{"compound": "monoclinic BaAu₂AgZn₂", "space_group": "C2/m, no. 12", "method": "LDA", "average DOS within approximately ±0.4 eV of the Fermi level [states/eV per atom]": 0.367}
{"compound": "rhombohedral CsBiIn₂Br₆", "space_group": "R3, no. 146", "method": "r2SCAN+rVV10 shifted to the HSE06 gap", "computed E_onset − Eg [eV]": 0.07, "lowest photon energy with direct absorption coefficient α_dir ≥ 10 μm⁻¹ [eV]": 2.67, "optical absorption coefficient for vertical transitions at a wavelength of 589 nm [per μm]": 0.00, "η_max of an ideal 0.5 μm thick solar cell (direct transitions only) [%]": 15.2}
{"compound": "β-MgMoO₄", "space_group": "C2/m, no. 12", "system": "p-type transport", "method": "r2SCAN+SOC", "remark": "The holes are so heavy that they may hop rather than move in bands, which the calculation assumes", "highest power factor normalised by the relaxation time at 300 K [×10¹⁰ W/(m K² s)]": 6.9, "highest power factor normalised by the relaxation time at 600 K [×10¹⁰ W/(m K² s)]": 11, "highest power factor normalised by the relaxation time at 900 K [×10¹⁰ W/(m K² s)]": 14}
{"compound": "MgMo6Te6", "space_group": "C2/m", "method": "r2SCAN+rVV10", "bulk modulus [GPa]": 38}
{"compound": "tetragonal NiFe₂O₄", "space_group": "P4₁22, no. 91", "system": "temperature: 300", "method": "r2SCAN+U", "r2SCAN+U BTE 4ph share of heat-carrying phonon scattering at T = 300 K [%]": 3.5, "phonon mean free path at 50% cumulative lattice thermal conductivity at 300 K (BTE, r2SCAN+U) [nm]": 232.4}
{"compound": "monoclinic Y₄O₄S₃", "space_group": "Cm, no. 8", "method": "HSE06", "ε∞": 5.28, "lowest optical phonon frequency at Γ [cm^-1]": 67, "highest phonon frequency at Γ with the non-analytical term correction [cm^-1]": 606}
{"compound": "rhombohedral Ca₂AuP", "space_group": "R3̄m, no. 166", "method": "r2SCAN+SOC", "VB split-off energy [eV]": 0.11, "energy separation of the spin-split valence bands [meV]": 0.00, "α (VB spin splitting) [eV Å]": 0.00, "spin-orbit-induced spin splitting in the conduction band [meV]": 0.00, "spin-splitting strength α in the conduction band [eV Å]": 0.00}
{"compound": "monoclinic MgCd₃Te₄", "space_group": "Pc, no. 7", "method": "rev-vdW-DF2", "remark": "doubtful: it includes the strain energy of another functional's geometry", "E − E(I4̄2m ordering) [meV atom⁻¹]": -0.210}
{"compound": "rhombohedral Cd₅HgSSe₅", "space_group": "R3, no. 146", "method": "HSE06", "computed min. direct gap [eV]": 1.315}
{"compound": "rhombohedral CdZn₄S₃Se₂", "space_group": "R3m, no. 160", "method": "PBEsol", "mean atomic volume [Å^3/atom]": 21.5}
{"compound": "SrCd3O4", "space_group": "Pm-3m", "method": "PBEsol", "mean atomic volume [Å^3/atom]": 13.8}
{"compound": "orthorhombic MgZnS₂", "space_group": "Pmc2₁, no. 26", "method": "r2SCAN", "remark": "signs depend on the cell's orientation", "Pockels tensor component r33 (electronic part) [pm/V]": -0.69, "Pockels tensor component r42 (electronic part) [pm/V]": 0.38, "Pockels tensor component r13 (electronic part) [pm/V]": 0.32, "Pockels tensor component r23 (electronic part) [pm/V]": 0.39, "Pockels tensor component r51 (electronic part) [pm/V]": 0.32}
{"compound": "AgCd2InS4", "space_group": "I-42m", "system": "S vacancy", "method": "r2SCAN+rVV10 with HSE06 band edges", "(2+/0) thermodynamic transition level above the valence band edge [eV]": 0.54, "(2+/0) thermodynamic transition level below the conduction band edge [eV]": 1.22}
{"compound": "cubic V₆SnSb", "space_group": "Pm3̄, no. 200", "method": "r2SCAN", "magnetization M [Bohr magnetons per atom]": 0.00}
{"compound": "ZrTi4Ir5", "space_group": "P4/mmm", "method": "r2SCAN", "mean atomic volume [Å^3/atom]": 15.4}
{"compound": "zinc-blende SiGe", "space_group": "F-43m", "system": "As on Si's site next to a vacancy of Si, an ordered alloy", "method": "r2SCAN", "remark": "As_Si–v_Si(-1) can rearrange into a lower defect; As_Si–v_Si(-2) can rearrange into a lower defect", "(−/2−) thermodynamic transition level above the valence band edge [eV]": 0.58}
{"compound": "monoclinic Rb₃GaSe₃", "space_group": "C2/m, no. 12", "method": "HSE06", "computed band-gap energy [eV]": 3.07}
{"compound": "PbTiO3", "space_group": "P21/m", "system": "+1.5% biaxial strain in the (100) plane", "method": "PBEsol", "wavenumber of the lowest-lying optical phonon at the Brillouin zone centre (negative if imaginary) [cm^-1]": 41.44, "direction-averaged optical dielectric constant": 5.365, "static refractive index n(0) averaged over directions": 2.316, "experiment": "unstrained PbTiO3 (P4mm): electronic permittivity = 7 (300 K), refractive index = 2.668 (ceramic, at 633 nm, 300 K, ellipsometry)"}
{"compound": "monoclinic Li₄CrSiO₆", "space_group": "C2, no. 5", "method": "r2SCAN+U", "convex hull distance ΔE_hull [meV atom⁻¹]": 53, "ρ_calc [g/cm³]": 3.54}
{"compound": "tetragonal Co₂Ni₃", "space_group": "I4/mmm, no. 139", "method": "r2SCAN", "imaginary dielectric function ε2 (interband only) at 3 eV": 13, "imaginary dielectric function ε2 (interband only) at 5 eV": 4.0}
{"compound": "HgNp2I6", "space_group": "P-31m", "method": "r2SCAN+rVV10", "energy separation to the next valence band of the same spin [eV]": 0.40}
{"compound": "hexagonal Y₆CuBi₂", "space_group": "P6̄2m, no. 189", "method": "r2SCAN+rVV10", "modulus of rigidity (G) [GPa]": 35.2, "elastic modulus [GPa]": 88.4, "transverse contraction ratio": 0.26, "ρ_calc [g/cm³]": 6.67, "K [GPa]": 60.1, "universal anisotropy index (5G_V/GR + KV/KR − 6)": 0.31}
{"compound": "orthorhombic Cr₂FePd₂", "space_group": "Cmcm, no. 63", "method": "MACE-MPA-0 (machine-learned potential)", "remark": "doubtful: it relaxed to a cell whose proportions differ from the given one's by over 8%", "Hill shear modulus [GPa]": 46.96, "Young's modulus (Voigt–Reuss–Hill average) [GPa]": 125.3, "max. Γ phonon freq. (computed cell) [cm^-1]": 196.5, "E_mix (ref. Cr₃Pd₂ and Fe₃Pd₂, both I4/mmm) [meV atom⁻¹]": 34.52, "VRH Poisson's ratio": 0.334, "longitudinal sound velocity vl (polycrystalline) [km/s]": 4.532}
{"compound": "(101)-oriented tetragonal BaMnSb₂ surface", "space_group": "I4/mmm, no. 139", "system": "outermost layer a half-occupied layer of Sb, subsurface Sb and Mn", "method": "r2SCAN+rVV10", "surface energy [J/m2]": 0.78}
{"compound": "trigonal La₂Au₆Sn", "space_group": "P3̄m1, no. 164", "method": "r2SCAN", "bulk modulus [GPa]": 96}
{"compound": "Co2Zn11", "space_group": "I-43m", "method": "r2SCAN", "wavelength at the reflectance minimum [nm]": 540, "dip reflectance [%]": 59}
{"compound": "columbite-type MgV₂O₆", "method": "r2SCAN", "convex hull distance ΔE_hull [meV atom⁻¹]": 21, "cohesive energy [eV atom⁻¹]": 5.78, "ρ_calc [g/cm³]": 4.07}
{"compound": "tetragonal Mn₅In₂Al", "space_group": "I4/mmm, no. 139", "method": "r2SCAN", "remark": "doubtful: it relaxed to a cell whose proportions differ from the given one's by over 8%", "enthalpy of formation [eV atom⁻¹]": -0.03}
{"compound": "hexagonal SrIn₂N₂", "space_group": "P6₃/mmc, no. 194", "system": "at T = 600 K", "method": "r2SCAN", "intragrain lattice thermal conductivity along a for a grain size of 100 nm [W m⁻¹ K⁻¹]": 5.4, "lattice thermal conductivity κL of an individual 100 nm crystallite along the b axis [W m⁻¹ K⁻¹]": 5.4, "single-grain lattice thermal conductivity κl (c axis, 100 nm grain) [W m⁻¹ K⁻¹]": 3.2}
{"compound": "YPd9Ag2", "space_group": "P4/mmm", "method": "r2SCAN", "principal EFG component Vzz at the Y site [×10²¹ V/m²]": -0.65, "ηQ(Y)": 0.00, "principal EFG component Vzz at the Ag site [×10²¹ V/m²]": 0.07, "ηQ(Ag)": 0.00}
{"compound": "monoclinic Sr₃In₄Ge₂", "space_group": "C2/m, no. 12", "method": "r2SCAN", "mean atoms-in-molecules (AIM) charge on Sr [e]": 1.35, "mean atoms-in-molecules (AIM) charge on In [e]": -0.38, "mean atoms-in-molecules (AIM) charge on Ge [e]": -1.26}
{"compound": "orthorhombic IrSbS", "space_group": "Pca2₁, no. 29", "method": "r2SCAN", "convex hull distance ΔE_hull [meV atom⁻¹]": 0.0, "cohesive energy [eV atom⁻¹]": 4.79, "ρ_calc [g/cm³]": 10.25, "E_form (SOC) [eV atom⁻¹]": -0.573, "experiment": "IrSbS (pyrite type, P213): density = 10.45 g/cm³ (298 K, ordered, X-ray density)"}